Computed values

| Crystal | Symmetry | System | Theory | Remark | Result | measured |
|---|---|---|---|---|---|---|
| Ba₃HgTl | Cmcm, no. 63 | - | r2SCAN+rVV10, from the Fermi surface | - | direction-averaged plasma frequency 2.62 eV | - |
| CsAuSe | Cmcm, no. 63 | - | r2SCAN+rVV10 | - | EFG Vzz (Cs) -10.2 ×10²¹ V/m²; ηQ(Cs) 0.68; Cs NQCC (absolute value) 0.844 MHz; maximum cesium nuclear quadrupole resonance (NQR) frequency 0.172 MHz; EFG Vzz (Se) -26.9 ×10²¹ V/m²; ηQ(Se) 0.12 | - |
| TiWZn | P4/nmm, no. 129 | - | DFT-r2SCAN | - | volume per atom 16 Å3/atom | - |
| wurtzite InSb | P63mc | - | HSE06 + spin-orbit coupling | - | electrical conductivity per relaxation time σ/τ of the undoped material at 300 K 0.047 ×10¹⁸ per Ω m s; electrical conductivity per relaxation time σ/τ of the undoped material at 600 K 0.38 ×10¹⁸ per Ω m s; electrical conductivity per relaxation time σ/τ of the undoped material at 900 K 0.96 ×10¹⁸ per Ω m s | - |
| SrHg₂Ga₂ | P4/nmm, no. 129 | biaxially strained by +1% in the (110) plane | DFT-r2SCAN | - | strain component in the direction normal to (110) -0.755 % | - |
| ZnInSnN₃ | Pnnm, no. 58 | - | DFT-HSE06 | - | theoretical E_gap 1.0 eV | - |
| Rb₄SnS₄ | P4̄3n, no. 218 | - | r2SCAN+rVV10 | - | DOS effective mass md* of the conduction band 0.46 m_e; effective density of states at the conduction band edge at 300 K 7.8e+18 cm⁻³; gap to the next-higher conduction band 0.37 eV; effective hole mass 22 m_e; hole DOS effective mass 16 m_e; valence band effective density of states Nv at 300 K 1.5e+21 cm⁻³ | - |
| SrRh₂ | P6₃/mmc, no. 194 | - | DFT-r2SCAN | - | avg. Bader vol. (Sr) 16.5 Å^3; avg. Bader vol. (Rh) 20.1 Å^3 | - |
| cubic perovskite barium bismuthate | - | - | DFT-r2SCAN | has imaginary modes; without LO-TO splitting | highest Γ-point phonon frequency 439 1/cm | BaBiO3 (monoclinic distorted perovskite, C2/m): highest zone-centre phonon 570 cm⁻¹ (Raman scattering) |
| BaPtPuO₆ | P3̄1c, no. 163 | - | DFT-HSE06 | - | theoretical minimum direct band gap 2.10 eV | - |
| Zr₉C₈Sb₂ | P6̄m2, no. 187 | (0001)-oriented surface | DFT-r2SCAN | - | surface formation energy 0.1 J m-2 | - |
| HfMnAu₄ | P4/mmm, no. 123 | under 4 GPa pressure | DFT-r2SCAN | without LO-TO splitting | highest Γ-point phonon frequency 186 1/cm | - |
| Hf13Re2Te10 | C2/m | middle pair | DFT-HSE06 | - | density of states N(E) averaged over approximately EF ± 0.4 eV 0.347 states/eV per atom | - |
| ZrCo₂P₂ | P3̄m1, no. 164 | +2% [112̄0] uniaxial strain | DFT-r2SCAN | - | lowest zone-center optical phonon frequency (negative if imaginary) 163.7 1/cm | - |
| K₂UPuN₄ | P2/m, no. 10 | - | DFT-r2SCAN | - | saturation magnetization 0.34 T | - |
| RaAgAmSe₃ | Cmcm, no. 63 | - | r2SCAN+rVV10 | - | density of states at the Fermi level with spin-orbit coupling 0.58 per eV per atom | - |
| Zr2Se | Pnnm | at 300 K | DFT-r2SCAN | - | force from third-order IFCs as % of that from second-order IFCs at classical thermal displacements 15; percentage of the inverse lifetime of heat-carrying phonons due to four-phonon collisions 4; off-diagonal contribution to lattice thermal conductivity in percent 6 | - |
| MgPtGa₃ | I4mm, no. 107 | (100)-oriented surface, 5.7 Å thick | MS-B86bl | doubtful: it includes the strain energy of another functional's geometry | surface formation energy 0.9 J m-2 | - |
| O3-NaScO₂ | - | sheared by +2.25% between the [0001] and [11̄00] axes | TASK | - | absorption edge at α = 10 μm⁻¹ 5.963 eV; 589 nm reflectivity 8.346 %; refractive index at a wavelength of 589 nm 1.812; extinction coefficient k at 589 nm 0.000; refractive index at a wavelength of 193 nm 2.333; extinction coefficient k at 193 nm 1.160 | - |
| K₂PbCu₂Br₆ | C2/m, no. 12 | - | r2SCAN+rVV10 | - | Bader partial charge averaged over K sites 0.87 e; Bader partial charge averaged over Pb sites 1.18 e; Bader partial charge averaged over Cu sites 0.50 e; Bader partial charge averaged over Br sites -0.65 e | - |
| Heusler NbNi₂Ga | Fm3̄m, no. 225 | - | DFT-HSE06 | - | density of states N(E) averaged over approximately EF ± 0.2 eV 0.364 states/eV per atom; average vF 4.942 10⁵ m/s | - |
| Ni₃PtO₅ | Pm, no. 6 | - | r2SCAN+U | - | ρ 8.53 g cm⁻³ | - |
| HFeOSe | Pm, no. 6 | - | PET-OMat-S (machine-learned potential) | doubtful: it relaxed to a cell whose proportions differ from the given one's by over 8%; without LO-TO splitting | highest Γ-point phonon frequency 3595 1/cm | - |
| AuInS₂ | P6₃/mmc, no. 194 | - | DFT-r2SCAN | - | 5d-projected electron count per Au site in the occupied bands 9.6; occupied Au 5d band centre relative to the VBM -2.61 eV; 5s-projected electron count per In site in the occupied bands 0.9; occupied In 5s band centre relative to the VBM -6.12 eV; 5p-projected electron count per In site in the occupied bands 1.6; 3p-projected electron count per S site in the occupied bands 4.7 | - |